Simulation summary

crystal & space group & case & experiment & method & remark & result \\
\hline
PdNiGe & P4/nmm & -0.75% biaxial strain in the (110) plane & - & PBEsol & - & average DOS within approximately ±0.2 eV of the Fermi level 0.164 states/eV per atom; strain energy per atom 1.604 meV per atom; direction-averaged in-plane stress σip (positive for tension) -2.631 GPa \\
cubic CdAg3 & Pm-3m, no. 221 & - & - & PBEsol & - & average DOS within approximately ±0.2 eV of the Fermi level 0.266 states/eV per atom; ⟨vF⟩ 12.79 10⁵ m/s; GH 31.51 GPa; Young's modulus (Voigt–Reuss–Hill average) 86.10 GPa; elastic modulus C11 128.8 GPa; elastic modulus C12 96.55 GPa \\
Hf4C3N & - & thin film exposing the (110) face, about 11 Å thick ({100} on the underlying cubic axes) & - & HSEsol & - & average DOS within approximately ±0.2 eV of the Fermi level 0.124 states/eV per atom \\
rhombohedral Ti2AlC & R-3m, no. 166 & -1% biaxial strain in the (11-20) plane & - & PBEsol & - & average DOS within approximately ±0.2 eV of the Fermi level 0.364 states/eV per atom; ⟨vF⟩ 3.967 10⁵ m/s; strain energy per atom 2.894 meV per atom; direction-averaged in-plane stress σip (positive for tension) -3.417 GPa \\
tetragonal MnFe2Al3 & P4/mmm, no. 123 & at 4 GPa & - & WC & - & average DOS within approximately ±0.2 eV of the Fermi level 0.922 states/eV per atom; spin polarization ratio near the Fermi energy -71.69 %; largest on-site spin moment 2.061 Bohr magnetons \\
tetragonal USAs & P4/nmm, no. 129 & - & ordered moment = 1.24 μB (for U, 4 K, neutron powder diffraction) & PBEsol+SOC & doubtful & average DOS within approximately ±0.2 eV of the Fermi level 1.315 states/eV per atom; largest on-site spin moment 1.459 Bohr magnetons; largest single-atom μ_orb (magnitude) 1.810 Bohr magnetons \\
tetragonal LaZr3 & P4/mmm, no. 123 & - & - & r2SCAN-L & - & average DOS within approximately ±0.2 eV of the Fermi level 1.475 states/eV per atom; ⟨vF⟩ 3.085 10⁵ m/s \\
tetragonal Fe4PdPt3 & I4/mmm, no. 139 & - & - & PBEsol & - & average DOS within approximately ±0.2 eV of the Fermi level 0.647 states/eV per atom; spin polarization ratio near the Fermi energy -39.60 %; GH 103.8 GPa; Young's modulus (Voigt–Reuss–Hill average) 269.4 GPa; elastic modulus C11 413.6 GPa; elastic modulus C12 80.52 GPa \\
tetragonal BaAgCuAs2 & P4/nmm, no. 129 & - & - & HSE06 & - & average DOS within approximately ±0.2 eV of the Fermi level 0.345 states/eV per atom \\
Ti3B2 & P4/mbm & - & - & r2SCAN+SOC & - & average DOS within approximately ±0.2 eV of the Fermi level 1.098 states/eV per atom \\
L12 AuCu3 & Pm-3m & - & C11 = 190.7 GPa (fcc, single crystal, ordered), C12 = 135 GPa (L1_2, single crystal, 298 K), C44 = 66.3 GPa (fcc, single crystal, ordered); AuCu3 (fcc, Fm-3m): Young's modulus = 114.74 GPa (polycrystal) & rev-vdW-DF2 & - & average DOS within approximately ±0.2 eV of the Fermi level 0.290 states/eV per atom; GH 48.92 GPa; Young's modulus (Voigt–Reuss–Hill average) 132.5 GPa; elastic modulus C11 189.8 GPa; elastic modulus C12 131.5 GPa; elastic modulus C44 69.15 GPa \\
orthorhombic Ce2N2Cl5 & Cmmm, no. 65 & - & - & OFR2 & - & average DOS within approximately ±0.2 eV of the Fermi level 1.255 states/eV per atom \\